Computed values

Within r2SCAN+DMFT at 600 K with a fixed double counting, paramagnetic, iron boride (FeB4) (Pnnm) is found to have a PM-state E_gap (DMFT) of 0.0 eV, a m*/m_band (DMFT) of 1.17, a maximum DMFT instantaneous local moment √⟨m_z²⟩ of 1.57 μB and a largest long-lived local moment along one axis in paramagnetic DMFT of 0.12 μB. In the lab, FeB4 (Pnnm) shows a band gap of 0 eV (a metal, no gap). Within r2SCAN+DMFT at 600 K with a fixed double counting, paramagnetic, cobalt manganese nitride (CoMnN2) (R3m) (double counting: fixed, bands: r2scan, kelvin: 600) is found to have a PM-state E_gap (DMFT) of 0.0 eV, a largest long-lived local moment along one axis in paramagnetic DMFT of 0.36 μB and a maximum DMFT instantaneous local moment √⟨m_z²⟩ of 1.93 μB. Within PBEsol+DMFT at 600 K with a fixed double counting, paramagnetic, intermetallic NiPd2 (P-3m1) (double counting: fixed, kelvin: 600) is found to have a PM-state E_gap (DMFT) of 0.0 eV, a m*/m_band (DMFT) of 1.90, a Sommerfeld coefficient γ per formula unit from DMFT of 32.0 mJ/(mol K²), a largest long-lived local moment along one axis in paramagnetic DMFT of 0.70 μB and a maximum DMFT instantaneous local moment √⟨m_z²⟩ of 1.08 μB. nickel gallium silicide (Ni2Ga2Si) (P-3m1) was studied in r2SCAN+DMFT at 600 K with a fixed double counting, paramagnetic, where its PM-state E_gap (DMFT) equals 0.0 eV, its m*/m_band (DMFT) equals 1.11, its Sommerfeld coefficient γ per formula unit from DMFT equals 2.8 mJ/(mol K²), its maximum DMFT instantaneous local moment √⟨m_z²⟩ equals 0.96 μB and its largest long-lived local moment along one axis in paramagnetic DMFT equals 0.00 μB. LiMgSc5V2N8 (P2/m) was studied in r2SCAN+DMFT at 600 K with a fixed double counting, paramagnetic, where its PM-state E_gap (DMFT) equals 0.0 eV, its maximum DMFT instantaneous local moment √⟨m_z²⟩ equals 1.90 μB and its largest long-lived local moment along one axis in paramagnetic DMFT equals 0.78 μB. intermetallic Nb2MnAl5 (P4/nmm) (double counting: fixed, bands: r2scan, kelvin: 600) was studied in r2SCAN+DMFT at 600 K with a fixed double counting, paramagnetic, where its PM-state E_gap (DMFT) equals 0.0 eV, its largest long-lived local moment along one axis in paramagnetic DMFT equals 2.50 μB and its maximum DMFT instantaneous local moment √⟨m_z²⟩ equals 3.05 μB. Within PBEsol+DMFT at 600 K with no U on the anions, paramagnetic, copper niobium oxide (Cu3Nb2O8) (P-1) (double counting: following, bands: pbesol, kelvin: 600) is found to have a PM-state E_gap (DMFT) of 1.5 eV, a largest long-lived local moment along one axis in paramagnetic DMFT of 0.77 μB and a maximum DMFT instantaneous local moment √⟨m_z²⟩ of 0.905 μB. When Cu3Nb2O8 (P-1) is measured, the band gap is 2.5 eV (film, 145 nm, 295 K, UV-vis absorption edge). Nb6Mn6ZnGaSi4 (P-62m) (double counting: fixed, bands: r2scan, kelvin: 600) was studied in r2SCAN+DMFT at 600 K with a fixed double counting, paramagnetic, where its PM-state E_gap (DMFT) equals 0.0 eV, its largest long-lived local moment along one axis in paramagnetic DMFT equals 0.99 μB and its maximum DMFT instantaneous local moment √⟨m_z²⟩ equals 2.27 μB. Within PBEsol+DMFT at 600 K with a fixed double counting, paramagnetic, intermetallic Ti8Cr4InSn3 (P-43m) (double counting: fixed, bands: pbesol, kelvin: 600) is found to have a PM-state E_gap (DMFT) of 0.0 eV, a m*/m_band (DMFT) of 2.84, a Sommerfeld coefficient γ per formula unit from DMFT of 139.6 mJ/(mol K²), a DMFT persistent local moment of 1.93 μB and an instantaneous local moment (DFT+DMFT) of 2.87 μB. molybdenum iron carbide (Mo12Fe12C5) (F-43m) (double counting: fixed, bands: r2scan, kelvin: 600) was studied in r2SCAN+DMFT at 600 K with a fixed double counting, paramagnetic, where its PM-state E_gap (DMFT) equals 0.0 eV, its largest long-lived local moment along one axis in paramagnetic DMFT equals 0.84 μB and its maximum DMFT instantaneous local moment √⟨m_z²⟩ equals 2.03 μB. TlNi2S2 (I4/mmm) was studied in r2SCAN+DMFT at 600 K with a fixed double counting, paramagnetic, where its PM-state E_gap (DMFT) equals 0.0 eV, its maximum DMFT instantaneous local moment √⟨m_z²⟩ equals 1.06 μB and its largest long-lived local moment along one axis in paramagnetic DMFT equals 0.22 μB. Measurements on it find a band gap of 0 eV (a metal, no gap). Within PBEsol+DMFT at 600 K with a fixed double counting, paramagnetic, AlNiSi2P4 (I-42m) (double counting: fixed, bands: pbesol, kelvin: 600) is found to have a PM-state E_gap (DMFT) of 0.0 eV, a m*/m_band (DMFT) of 1.43, a Sommerfeld coefficient γ per formula unit from DMFT of 12.8 mJ/(mol K²), a largest long-lived local moment along one axis in paramagnetic DMFT of 0.24 μB and a maximum DMFT instantaneous local moment √⟨m_z²⟩ of 0.99 μB. Within PBEsol+DMFT at 600 K with a fixed double counting, paramagnetic, Heusler ZnCo2Ge (double counting: fixed, kelvin: 600) is found to have a PM-state E_gap (DMFT) of 0.0 eV, a m*/m_band (DMFT) of 1.50, a Sommerfeld coefficient γ per formula unit from DMFT of 9.8 mJ/(mol K²), a largest long-lived local moment along one axis in paramagnetic DMFT of 0.20 μB and a maximum DMFT instantaneous local moment √⟨m_z²⟩ of 1.35 μB.